First-principles data

FeNi7 (Fm-3m) / WC / average DOS within approximately ±0.2 eV of the Fermi level 1.208 states/eV per atom / spin polarization near E_F -74.29 % / maximum spin magnetic moment on a single atom 2.843 μ_B
CuAl2 (I4/mmm) / GGA-PBEsol / average DOS within approximately ±0.2 eV of the Fermi level 0.343 states/eV per atom / average band velocity magnitude at E_F 11.50 10⁵ m/s / G_Hill 18.75 GPa / isotropic Young's modulus in the Voigt–Reuss–Hill (VRH) scheme 53.07 GPa / Poisson's ratio (Hill) 0.415; vs experiment: CuAl2 (I4/mcm): shear modulus 41.4 GPa (4.2 K, ultrasonic pulse-echo), Poisson's ratio 0.34; CuAl2 (theta phase, I4/mcm): Young's modulus 109.9 GPa (4.2 K, pulse-echo-overlap ultrasound)
BaRh2Sb2 (I4/mmm) / LDA / average DOS within approximately ±0.2 eV of the Fermi level 0.883 states/eV per atom
Al2ZrTi (P4mm) / HSE06 / average DOS within approximately ±0.2 eV of the Fermi level 0.626 states/eV per atom / average band velocity magnitude at E_F 3.965 10⁵ m/s
orthorhombic Cu2GeSe3(010) slab, 11.7-Å-thick slab / r²SCAN / average DOS within approximately ±0.2 eV of the Fermi level 0.102 states/eV per atom
Hf4CF3 (Pm-3m) / LDA / average DOS within approximately ±0.2 eV of the Fermi level 0.518 states/eV per atom
Ti6ScInN2 (P4/mmm) / WC (remark: doubtful: the average over energy may be far from the value at the Fermi level itself, and can even change the other way) / average DOS within approximately ±0.2 eV of the Fermi level 0.923 states/eV per atom
PbHg2SeTe2 (I4/mmm) / WC / average DOS within approximately ±0.2 eV of the Fermi level 0.432 states/eV per atom